Simulation summary

formula & space group & theory & remark & result & lab value \\
\hline
CuPtBa₂ & R3m, no. 160 & r²SCAN+rVV10 & metallic, and in good metals electrons carry most of the heat & Wiedemann–Franz estimate of the electron thermal conductivity in r2SCAN at 300 K 21 W/mK; Pugh's ratio B/G 3.03; speed of sound (longitudinal) 2.23 km s⁻¹; transverse elastic wave velocity vt 1.07 km s⁻¹; average sound velocity 1.20 km s⁻¹; Debye temperature 108 K; κL,min 0.22 W/mK & - \\
Ti & P6/mmm & DFT (r2SCAN) & metallic, and in good metals electrons carry most of the heat & electronic contribution to the thermal conductivity at 300 K (Wiedemann–Franz law) 13 W/mK; Pugh's ratio B/G 1.69; speed of sound (longitudinal) 6.75 km s⁻¹; transverse elastic wave velocity vt 3.88 km s⁻¹; average sound velocity 4.31 km s⁻¹; Debye temperature 499 K; κL,min 1.2 W/mK & Ti (P63/mmc): transverse speed of sound = 3.125 km/s (polycrystal, 295 K), mean speed of sound = 3.539 km/s (polycrystal, 298 K, Debye average of ultrasonic velocities); Ti (phase not stated): longitudinal speed of sound = 6070 m/s (polycrystal, 293 K, isotropic, unbounded solid); Ti (α, P63/mmc): Debye temperature = 420 K (calorimetric) \\
Sc2MgPd3 & P4/mmm & DFT (r2SCAN) & metallic, and in good metals electrons carry most of the heat & electronic contribution to the thermal conductivity at 300 K (Wiedemann–Franz law) 66 W/mK; Pugh's ratio B/G 2.92; speed of sound (longitudinal) 4.84 km s⁻¹; transverse elastic wave velocity vt 2.35 km s⁻¹; average sound velocity 2.64 km s⁻¹; Debye temperature 304 K; κL,min 0.79 W/mK & - \\
ZnAuCu₂ & I4̄m2, no. 119 & DFT (r2SCAN) & metallic, and in good metals electrons carry most of the heat & electronic contribution to the thermal conductivity at 300 K (Wiedemann–Franz law) 170 W/mK; Pugh's ratio B/G 3.91; speed of sound (longitudinal) 4.09 km s⁻¹; transverse elastic wave velocity vt 1.79 km s⁻¹; average sound velocity 2.02 km s⁻¹; Debye temperature 252 K; κL,min 0.75 W/mK & - \\